TlCu2S2 (I4/mmm, 10 atoms per cell, diffraction) | experimental | cell volume V 190.9 Å³
CeH6C6SNO8 (P-1, Z = 2, 293 K, diffraction) | experimental | cell volume V 491.5 Å³
Eu2Te4O11 (C2/c, Z = 4, diffraction) | experimental | cell volume V 1004 Å³
C9H11CuI2N2 (P42, 100 atoms per cell, 223 K, diffraction) | experimental | cell volume V 1308 Å³
MnCe3AlS7 (P63, 24 atoms per cell) | experimental | cell volume V 533.7 Å³
NbS2 (R3m, hexagonal axes, Z = 3) | experimental | cell volume V 171.8 Å³
Bi3S3O2 (I4/mmm, Z = 4, diffraction) | experimental | cell volume V 649.8 Å³
YbAgSb (Pnma, Z = 4, diffraction) | experimental | cell volume V 294.9 Å³
GeSb4Te7 (P-3m1, 12 atoms per cell, powder, X-ray diffraction) | experimental | cell volume V 376.4 Å³
H3C4S4NO4 (P21/c, 64 atoms per cell, 180 K, diffraction) | experimental | cell volume V 836.1 Å³
Eu(Sb3Ru)4 (Im-3, 34 atoms per cell, single crystal, 296 K, single-crystal X-ray diffraction) | experimental | cell volume V 801.2 Å³
KLa5C2Cl10 (P21/c, 72 atoms per cell, diffraction) | experimental | cell volume V 1918 Å³
AlB2 (AlB2 type, P6/mmm, 3 atoms per cell) | experimental | cell volume V 25.58 Å³
SnCo3N (Pm-3m, Z = 1, 298 K, powder X-ray diffraction) | experimental | cell volume V 57.12 Å³
UB2 (hexagonal, P6/mmm, 3 atoms per cell, B-poor) | experimental | cell volume V 33.85 Å³
TeIr (P63/mmc, 4 atoms per cell, diffraction) | experimental | cell volume V 72.37 Å³